r2SCAN+rVV10 run on PbTaO4 (P2/c) finished: net moment = 0.00 μB/atom
PET-OMat-S (machine-learned potential) run on ordered Ta0.5Nb0.5Al (Fm-3m), using the TaNbMo2 cell parameters finished: lowest optical phonon at the zone centre (negative if imaginary) = 62.48 cm⁻¹
rigid-ion Morse (force field) run on rhombohedral barium titanate, +1.5% (0001) biaxial strain (remark: doubtful) finished: volume = 13.1 Å³/atom; vs experimental value: unstrained BaTiO3 (R3m): volume = 12.84 Å³/atom (diffraction)
r2SCAN+U+rVV10, averaged at 300 K run on MnPtBr6 (R-3) finished: mean hole mass = 2.63 mₑ
WC run on W3Ag (Pm-3m) finished: density of states within about 0.2 eV of the Fermi level = 0.558 states/eV per atom, mean Fermi velocity = 6.264 10⁵ m/s
LDA run on cubic cadmium fluoride, +2.4% (001) biaxial strain finished: mean electron mass = 0.36 m_e; vs experimental value: unstrained CdF2 (Fm-3m): electron mass = 0.4 m_e
r2SCAN with spin-orbit coupling, self-consistent run on LiRuO3 (R-3) finished: self-consistent anisotropy constant K in r2SCAN = 3.55 MJ/m³, self-consistent anisotropy energy per magnetic atom in r2SCAN = 1.171 meV
r2SCAN run on ordered SnSSe0.25Te0.75 (Cm) (remark: doubtful: it includes the strain energy of another functional's geometry) finished: energy of formation = -0.33 eV/atom